Calculated properties

PET-OMat-S (machine-learned potential) run on L21 TiCu2In finished: atomic volume = 15 Å3/atom [lab value: volume = 15.05 Å³/atom (diffraction)]
PET-OMat-S (machine-learned potential) run on LiYAuIn (F-43m) finished: atomic volume = 20 Å3/atom